First-principles data

## orthorhombic RaH4P2O4 [Ccce]
DFT-HSE06 results
theoretical smallest direct gap: 6.45 eV
theoretical band gap including spin-orbit coupling: 6.20 eV
theoretical minimum direct band gap with spin-orbit coupling: 6.44 eV

## monoclinic C4H4BrCsN2O3 (100) surface [P21/c], top layer Br, then CsO
r2SCAN+rVV10 results
surface formation energy: 0.20 J m⁻²

## cubic CrAlF6 [Fm-3m]
r2SCAN+U results
energy above hull (E_hull): 28 meV/atom
theoretical density: 3.16 g/cm^3

## monoclinic ZnSiP [Cm], 600 K
r2SCAN+rVV10 results
κph: 5.0 W/m·K
kL (no isotope scattering): 5.1 W/m·K
lattice contribution to the thermal conductivity with 100 nm grains: 4.3 W/m·K
phonon thermal diffusivity Dph: 2.4 mm²/s
isochoric volumetric heat capacity: 2.11 MJ/(m³ K)
anharmonic phonon line width in % of frequency (heat-capacity-weighted average): 3.1

## tetragonal AlAg2Cu [I4/mmm]
PET-MAD-S 1.6 (machine-learned potential) results
shear modulus (VRH average): 34.57 GPa
Young's modulus (Voigt–Reuss–Hill average): 93.25 GPa
elastic stiffness constant C11: 124.9 GPa
elastic stiffness constant C12: 98.91 GPa
elastic stiffness constant C13: 90.69 GPa
elastic stiffness constant C33: 117.1 GPa

## monoclinic TaZnMgN3 [Cc]
a hybrid's calculation of manganese's light (HSE06 ΔSCF on r2SCAN+U's structure, scaled to measurement) results
Mn²⁺ emission energy: 1.46 eV

## tetragonal Ga2AsP (100) [zincblende (110)] on top of monoclinic Ga2O3 (100)
r2SCAN+rVV10 with HSE06 band edges results
VBO (Ga2AsP relative to Ga2O3): 2.96 eV
CBO (Ga2AsP relative to Ga2O3): 0.547 eV

## CuAu-ordered copper indium sulfide [P-4m2], (110)-plane biaxial strain: +1.5%
DFT-PBEsol results
cell volume per atom: 20.9 Å3/atom
experimental value: unstrained CuInS2 (I-42d): volume = 21.04 Å³/atom (diffraction)

## triclinic AcMnTl2Cl8 [P-1]
r2SCAN+U+rVV10 results
electron effective mass along [100]: 3.8 m_e
me* at 2° from [01−1]: 8.9 m_e

## In3Al2N2P3 [R3m]
DFT-r2SCAN results
remark: doubtful: differences from other cells or methods may come from unequal k-meshes, smearings or other settings
lowest ω_opt(Γ) (< 0 if imaginary): 43.15 cm^-1

## C4H7BrINS2 [Cc], at 12 GPa
r2SCAN+D3(BJ) results
unit-cell parameter a: 13.48 Å
cell length b: 5.494 Å
c-axis lattice parameter: 10.70 Å
theoretical density: 3.499 g/cm^3
mean nearest-neighbor separation: 1.357 Å
minimum distance from H to its nearest neighbors: 1.074 Å
experimental value: C4H7BrINS2 (Cc): a = 15.687, b = 5.807, c = 12.675 Å (293 K, X-ray diffraction, on the paper's own axes)

## a-Si0.61Al0.24Ca0.15O1.346N0.256
r2SCAN+rVV10 results
remark: a learned potential made the glass; this method failed its lab check; its conductivities tend to be low
κAF at 600 K: 1.17 W/m·K

## orthorhombic Ni2SiAs [Pbca]
DFT-r2SCAN results
heat of formation: -0.38 eV atom⁻¹

## a-Ge48S47Se5
r2SCAN+rVV10 results
remark: a learned potential made the glass
mass per unit volume: 3.71 g/cm^3

## monoclinic HgCu2SiTeS3 [Cm], V(Si) center, Δμ at the growth limit of lowest defect ΔHf
r2SCAN with HSE06 band edges results
formation energy at the VBM for charge state +2: 1.97 eV
formation energy at the VBM for charge state -4: 6.97 eV

## triclinic InSrSe2 [P1]
r2SCAN+rVV10 results
hole effective mass at 18° from [011]: 0.37 m_e
hole effective mass mh* at 10° from the (100) normal: 1.6 m_e
effective hole mass along a direction 12 degrees from the crystallographic b axis: 3.0 m_e

## CoSi/AlGaN2 (000-1) interface
r2SCAN with HSE06 band edges results
remark: this method failed its lab check
n-type Schottky barrier: 0.20 eV
p-type Schottky barrier: 3.98 eV

## InP/In0.5Al0.375Ga0.125As heterojunction grown on InP(001)
HSE06+SOC results
CBO (In0.5Al0.375Ga0.125As relative to InP): 0.054 eV
VBO (InP relative to In0.5Al0.375Ga0.125As): -0.244 eV
theoretical band gap of InP: 1.384 eV
theoretical band gap of In0.5Al0.375Ga0.125As: 1.194 eV

## rhombohedral Zn15Ru2Ca2 [R-3m], 99Ru Mössbauer parameters
DFT-r2SCAN results
ruthenium isomer shift referenced to metallic ruthenium: -0.49 mm/s
e²qQ for Ru: 0.81 mm/s
electric field gradient Vzz at Ru: 10.5 ×10²¹ V/m²
Ru quadrupolar asymmetry parameter ηQ: 0.01

## amorphous Sb33Ge17S50
r2SCAN+rVV10 results
remark: a learned potential made the glass
density (d): 4.109 g/cm^3
Young's modulus: 23.9 GPa
average coordination number: 2.71
average distance between bonded atoms: 2.478 Å
formation energy per atom: -0.159 eV atom⁻¹

## orthorhombic CuCe2RbTe4 [Cmcm]
r2SCAN+rVV10 results
magnitude of the Cu quadrupole coupling constant: 9.97 MHz
highest-frequency Cu NQR line: 5.55 MHz

## monoclinic Be2Ge2As3P [C2], O(As) center, 4c site (0.25, 0.24, 0.22)
r2SCAN with HSE06 band edges results
trap level Et − Ev (0/-): 0.60 eV
trap depth Ec − Et (0/-): 0.73 eV
trap level Et − Ev (-/2-): 1.14 eV
trap depth Ec − Et (-/2-): 0.19 eV

## tetragonal Zn2Ni3CoSc6 [I4mm], (001)-plane biaxial strain: +1.6%
optB88-vdW results
electronic density of states near the Fermi level (within about 0.4 eV): 0.730 states/eV per atom

## SiGe (93.75% Ge)/SiSn (12.5% Sn) heterojunction grown on Ge(001)
HSE06+SOC results
CBO (Si0.875Sn0.125 relative to Si0.0625Ge0.9375): -0.488 eV
theoretical band gap of Si0.0625Ge0.9375: 0.760 eV

## monoclinic BiSbTe5 [Cm]
optB88-vdW results
theoretical VBM–CBM gap: 0.31 eV

## cubic InCuAuZr [F-43m]
WC results
cell volume per atom: 17.6 Å3/atom

## trigonal Zn5MgS5Se [P3m1], V(Zn)^{0} center (site 5 of 5), supercell size: 36 atoms
DFT-r2SCAN results
average displacement of first-nearest-neighbor atoms away from the defect site: 0.021 Å
largest host-atom relaxation distance: 0.077 Å

## Na4Ga3Ge3O12(BH4) [P-43n]
DFT-r2SCAN results
electron density-of-states effective mass: 0.48 m_e
NC (300 K): 8.2e+18 per cm³
energy separation to the next conduction band: 1.67 eV
mh*: 23 m_e
mdh*: 27 m_e
300 K effective density of valence-band states NV: 3.5e+21 per cm³

## film of cubic YPd3 (100) on tetragonal Pb2ZrTiO6 (110) [perovskite (100)]
r2SCAN+rVV10 results
remark: this method failed a lab check: work of separation
work of separation: 2.37 J m⁻²

## BaZnCm2S5 [I4/mcm]
DFT-HSE06 results
theoretical VBM–CBM gap: 2.30 eV

## rhombohedral Au2Pd7Ca3 [R-3m]
DFT-r2SCAN results
DOS(EF) (with SOC): 0.46 per eV per atom

## tetragonal AlB4N5 [I-4m2], (001)-plane biaxial strain: -2.25%, cell clamped out of plane
DFT-r2SCAN results
static εr: 8.2